With r2SCAN, we obtain for tetragonal Y2AuO2 in No. 139 a V/N of 17.8 Å³/atom. With r2SCAN+U, we obtain for MnSnF6 in Fm-3m an electric field gradient (EFG) V_zz at fluorine nuclei of 14.3 ×10²¹ V/m² and a η of the EFG at F of 0.00. Calculations on monoclinic KSrMnBr5 in No. 15 with r2SCAN+U+rVV10 shifted to the HSE06 gap yield a long-wavelength refractive index of 1.69, an electronic part of the relative permittivity (ε_el) of 2.87, a refractive index at a wavelength of 589 nm of 1.72, a Δn(λ → ∞) of 0.014, a birefringence at a wavelength of 589 nm of 0.016 and a V_d of 33. Calculations on rhombohedral ordered Hg0.2Cd0.8S in No. 160 with the RPA on the bulk modulus (on r2SCAN's orbitals) yield a bulk modulus in the random-phase approximation of 64.5 GPa. Calculations on Ca2Bi2O2S3 in C2/m with HSE06 yield a calculated minimum direct energy gap of 2.32 eV, a calculated E_gap with SO coupling of 1.82 eV and a calculated SOC-corrected minimum direct gap of 1.82 eV. Calculations on hole transport in rhombohedral CuInS2 in No. 160 with r2SCAN + spin-orbit coupling (remark: The undoped crystal's own electrons and holes change the coefficient by 10 μV/K or more up to 10²⁰ per cm³ at 300 K, up to 10²⁰ at 600 K and up to 10²¹ at 900 K, and the second set's often at heavier doping and lower temperature too. Those values, of which some even have their sign reversed, hang on the overlap, and on giving electrons and holes the same relaxation time. r2SCAN can close a real gap. HSE06 gives these bands a gap of 0.02 eV) yield a largest ratio of power factor to scattering time at 300 K of 10 ×10¹⁰ W/(m K² s), a largest ratio of power factor to scattering time at 600 K of 22 ×10¹⁰ W/(m K² s) and a largest ratio of power factor to scattering time at 900 K of 29 ×10¹⁰ W/(m K² s). Calculations on Mn15O20Br6 in Fm-3m (at 300 K) with r2SCAN+U (remark: These force constants put the top of the spectrum at 667 cm⁻¹, where frozen waves give 708, so the fit is doubtful) yield an upper cut-off frequency enclosing 50% of the integrated spectral thermal conductivity κ(ω) for 100 nm grains of 62 cm-1 and an upper cut-off frequency enclosing 90% of the integrated spectral thermal conductivity κ(ω) for 100 nm grains of 244 cm-1. Calculations on rhombohedral ZnSbF6 in No. 148 with r2SCAN yield a colour parameter L* of 19, a CIE a* of -2, a color parameter b* of -11 and a chroma in the CIE L*a*b* colour space of 11. With r2SCAN, we obtain for Cu3OF5 in Pc a calculated minimum direct energy gap of 0.47 eV. With r2SCAN+rVV10, we obtain for tetragonal La5BiS4 in No. 139 a partial DOS of La 5d states at E_F per eV and La atom of 0.68, a partial DOS of La 4f states at E_F per eV and La atom of 0.17, a partial DOS of Bi 6s states at E_F per eV and Bi atom of 0.002, a partial DOS of Bi 6p states at E_F per eV and Bi atom of 0.090 and a partial DOS of S 3p states at E_F per eV and S atom of 0.060. With HSE06, we obtain for the Mo_W–V_W center in 2H-WS2 in No. 194 (remark: Mo_W–v_W(-3) may not be converged; v_W(-3) may not be converged) a binding energy (E_F at the CBM, isolated defects minus complex) of 0.03 eV. With r2SCAN+rVV10, we obtain for tetragonal La4Sb2Te in No. 122 a mass density of 6.86 g/cm^3, a formation energy with respect to competing phases of 36 meV per atom, a cohesive energy of 4.99 eV per atom and a DOS at the Fermi level of 0.97 per eV per atom. With r2SCAN with HSE06 band edges, we obtain for an O_i center in spinel Mg2GeO4 (remark: further charges may be stable) a no-phonon line energy for electron trapping by the defect in charge state +1 of 3.90 eV, a Franck–Condon relaxation energy on electron trapping by the +1 charge state of 1.47 eV, an average phonon energy for electron capture in charge state +1 of 81 meV, a lower limit of the Huang-Rhys parameter for electron capture at q = +1 of 18.1, a classical barrier for nonradiative electron capture in the +1 charge state of 1.01 eV and a luminescence peak if a centre of charge +1 captures an electron radiatively of 2.44 eV. With r2SCAN, we obtain for rhombohedral SrMgPdZn in No. 160 an Im ε_inter at ħω = 3 eV of 4.3 and an Im ε_inter at ħω = 5 eV of 3.1. Calculations on the (112) surface of Sr2InGa7 in P-4m2 (ending in 2 Ga over Sr2InGa3) with r2SCAN yield an E_vac − E_F of 3.82 eV. Calculations on Sn vacancy in Sr4Hf3SnO12 in P-1 with HSE06 yield a (-4/0) transition level above the valence band of 1.79 eV and a (-4/0) transition level below the conduction band of 4.14 eV. With r2SCAN, we obtain for orthorhombic Mg2Pd2InGa in No. 26 an unscreened plasma frequency of 5.29 eV, a square root of the mean-square Fermi velocity of 7.50 ×10⁵ m/s, a ρ·λ of 14.1 ×10⁻¹⁶ Ω m², an ω_p,min of 4.38 eV, a ħω_p (max) of 6.46 eV and a product of resistivity and electron mean free path along the most favourable axis of 10.1 ×10⁻¹⁶ Ω m². With MACE-MPA-0 (machine-learned potential), we obtain for tetragonal Ca2IrGaN in No. 123 a highest Gamma-point phonon wavenumber of the calculated cell of 705.3 cm-1. Calculations on tetragonal Y2Pd2Pt4B in No. 139 with r2SCAN yield a partial DOS of Y 4d states at E_F per eV and Y atom of 0.22, a partial DOS of Pd 4d states at E_F per eV and Pd atom of 0.29, a partial DOS of Pt 5d states at E_F per eV and Pt atom of 0.37 and a partial DOS of B 2p states at E_F per eV and B atom of 0.60. With r2SCAN, we obtain for monoclinic MgSbSe2I in No. 12 (uniaxial strain ∥ [100]: +1.6%) a largest I–ligand distance in the first coordination shell of 2.847 Å and an avg. transverse strain ε_T of -0.275 %. Calculations on monoclinic USnS4 in No. 12 with r2SCAN+rVV10 yield a number of electrons in occupied 6d states per U atom of 2.8, a number of electrons in occupied 5f states per U atom of 2.7, a centre of gravity of the occupied U 5f states with respect to the top of the valence band of -1.65 eV, a number of electrons in occupied 5s states per Sn atom of 1.8, a centre of gravity of the occupied Sn 5s states with respect to the top of the valence band of -4.94 eV and a number of electrons in occupied 5p states per Sn atom of 1.6. Calculations on Sr2In2O5 in C2/m with r2SCAN yield a position of the strongest Raman peak of 519 cm-1, a Raman peak area percent (strongest line) of 42, a Raman efficiency dS/dΩ of the most intense line of 93 ×10⁻⁹ per cm per sr, a total Raman scattering efficiency S of 220 ×10⁻⁹ per cm per sr and a ⟨ε_∞⟩ of 4.02. Calculations on BaInSn in P63/mmc with r2SCAN (remark: metallic, and in good metals electrons carry most of the heat) yield a Pugh's ratio B/G of 1.58, a longitudinal acoustic velocity of 3.29 km/s, a transverse elastic wave velocity v_t of 1.93 km/s, a Debye sound velocity v_D of 2.14 km/s, a Debye temperature of 195 K and a κ_L,min of 0.37 W/(m K). Calculations on electrons in Al2BiSb in I-42d with r2SCAN + spin-orbit coupling (remark: The undoped crystal's own electrons and holes change the coefficient by 10 μV/K or more up to 10¹⁸ per cm³ at 900 K, and the second set's often at heavier doping and lower temperature too. Those values hang on the gap, and on giving electrons and holes the same relaxation time. r2SCAN usually makes a gap too narrow. HSE06 gives these bands a gap of 0.86 eV) yield a largest ratio of power factor to scattering time at 300 K of 22 ×10¹⁰ W/(m K² s), a largest ratio of power factor to scattering time at 600 K of 66 ×10¹⁰ W/(m K² s) and a largest ratio of power factor to scattering time at 900 K of 120 ×10¹⁰ W/(m K² s). As measured, LuTaO4 (P2/c) has a volume of 11.92 Å³/atom (diffraction). With PET-OMat-S (machine-learned potential), we obtain for M'-LuTaO4 a V/N of 12.6 Å³/atom. Calculations on WCr2 in Fmmm with TM yield a density of states within about 0.4 eV of the Fermi energy of 0.677 states/eV per atom. With PBEsol, we obtain for rhombohedral ordered Cd0.4Zn0.6S in No. 160 (remark: without LO-TO splitting) an ω_max(Γ) of 338 cm-1. Calculations on tetragonal Ga2At3 in No. 141 ((110)-plane biaxial strain: +0.75%) with LDA (remark: without LO-TO splitting) yield an ω_max(Γ) of 128 cm-1. Calculations on hexagonal La3Pt2Ga3 in No. 189 with r2SCAN yield an unscreened plasma energy of the conduction electrons of 3.72 eV, a smallest eigenvalue of the unscreened plasma frequency tensor of 2.99 eV, a lowest-energy plasmon of 12.93 eV, a −ε_1/ε_2 at 633 nm of 0.65, an α_s (opaque sample) of 37 % and a daylight transmission at 10 nm thickness of 34 %. Calculations on cubic TiNiPdAl in No. 216 with r2SCAN yield a stiffness coefficient c11 of 204 GPa, a stiffness coefficient c12 of 160 GPa and a stiffness coefficient c44 of 71.1 GPa. Experiment gives MnSO4·H2O (C2/c) a refractive index of 1.562 (szmikite, at 589 nm). Calculations on szmikite (MnSO4·H2O) with HSE06 yield an electronic part of the relative permittivity (ε_el) of 2.52, an optical index n of 1.59, an optical anisotropy Δn of 0.081, a reflectivity below the band gap of 0.052 and an electronic dipole polarizability of 7.76 Å³ per formula unit. Calculations on SrCa2Pd6Pt3 in R-3m with r2SCAN yield a volume-normalised absorption cross-section of a small spherical particle in water over 400–700 nm of 18 μm²/μm³ and a volume-normalised absorption cross-section of a small spherical particle in water over 700–1350 nm of 4.8 μm²/μm³.